r2SCAN+rVV10 shifted to the HSE06 gap gives C₁₁H₁₁BrN₂O₂S (space group P1̄) a refractive index at 589 nm (at 36° from b) of 1.64, a refractive index at 589 nm (at 5° from c) of 1.93 and a refractive index at 589 nm (at 42° from a) of 2.02. r2SCAN+rVV10 gives BaEuPBr (space group R3m) a colour CIELAB (L*) of 54, a colour CIELAB (a*) of 0.00, a colour CIELAB (b*) of -3 and a colour CIELAB (C*) of 3. DFT-HSE06 gives YAg₃P₂S₈ (space group C2/c) a formation energy of -0.67 eV per atom. an estimate of Ce³⁺'s light (r2SCAN+U ΔSCF and a learned potential's force constants, scaled to measurement) gives YOI (space group P4/nmm) an estimated energy of Ce³⁺'s 5d-4f emission of 3.06 eV. r2SCAN+rVV10 predicts that tetragonal YSi₂(103)/CaO(100), fit 2 has a shortest distance across of 1.82 Å and an interface dipole of 2.58 eV. DFT-r2SCAN gives Dy₆Co₂Ga (space group Immm) an elastic constant (C44) of 30.2 GPa, an elastic constant (C55) of 25.9 GPa and an elastic constant (C66) of 29.7 GPa. DFT-r2SCAN gives ScNb₂Rh₉ (space group P4/mmm) a states at the Fermi level per eV per atom of its element (Sc 3d) of 0.33, a states at the Fermi level per eV per atom of its element (Nb 4d) of 0.43 and a states at the Fermi level per eV per atom of its element (Rh 4d) of 0.56. DFT-r2SCAN predicts that YbRhIn₂ (space group Cmcm) has a bulk modulus of 83 GPa. DFT-r2SCAN predicts that Cs₂CuF₄ (space group I4/mmm) has an electron mass (in the ab plane) of 10 m_e. DFT-r2SCAN gives Cu₂ZnTiS₄ (space group I4̄2m) (remark: signs depend on the cell's orientation) an electrons' part of the Pockels coefficient (r41) of 2.56 pm/V and an electrons' part of the Pockels coefficient (r63) of 2.97 pm/V. r2SCAN with spin–orbit coupling predicts that holes in Bi2GeTe4 (space group R-3m) (remark: The undoped crystal's own electrons and holes change the coefficient by 10 μV/K or more up to 10¹⁹ per cm³ at 300 K, up to 10²⁰ at 600 K and up to 10²⁰ at 900 K, and the second set's often at heavier doping and lower temperature too. Those values hang on the gap, and on giving electrons and holes the same relaxation time. r2SCAN usually makes a gap too narrow. HSE06 gives these bands a gap of 0.07 eV) has a Seebeck coefficient at 900 K (doping 1e+18 per cm³) of 66 μV/K, a Seebeck coefficient at 900 K (doping 1e+19 per cm³) of 88 μV/K, a Seebeck coefficient at 900 K (doping 1e+20 per cm³) of 199 μV/K and a Seebeck coefficient at 900 K (doping 1e+21 per cm³) of 123 μV/K. DFT-PBEsol predicts that RbPtO₆Cl (space group P312) (uniaxial strain ε = +0.5% along [0001]) has a lowest optical phonon at the zone centre (negative if imaginary) of 63.63 cm⁻¹, a mean electronic relative permittivity of 4.970, a long-wavelength refractive index (mean over directions) of 2.229 and a birefringence (extraordinary less ordinary index) of -0.849. DFT-r2SCAN predicts that KBeP3O9 (space group P212121) (at 300 K) has a lattice thermal conductivity within one 100 nm grain (c) of 0.92 W/(m K). DFT-r2SCAN predicts that CdZnGeSe₄ (space group I4̄) (uniaxial strain ε = +1.2% along [100]) has a lowest optical phonon at the zone centre (negative if imaginary) of 63.60 cm⁻¹, a mean electronic relative permittivity of 6.951 and a long-wavelength refractive index (mean over directions) of 2.636. DFT-r2SCAN predicts that ferroelectric sodium nitrite has a shear modulus of 13.0 GPa, a Young's modulus of 34.1 GPa, a Poisson ratio of 0.31, a density of 2.21 g/cm³, a hydrostatic bulk modulus of 28.6 GPa and a universal anisotropy index of 2.2. Experiment gives it a density of 2.17 g/cm³ (293 K, from specific gravity) and a bulk modulus of 21.9 GPa (single crystal, X-ray diffraction in a diamond anvil cell). DFT-r2SCAN gives Ca₃Ni₃Zn (space group Cmcm) a states at the Fermi level per eV per atom of its element (Ca 3d) of 0.28, a states at the Fermi level per eV per atom of its element (Ni 3d) of 0.50 and a states at the Fermi level per eV per atom of its element (Zn 3d) of 0.011.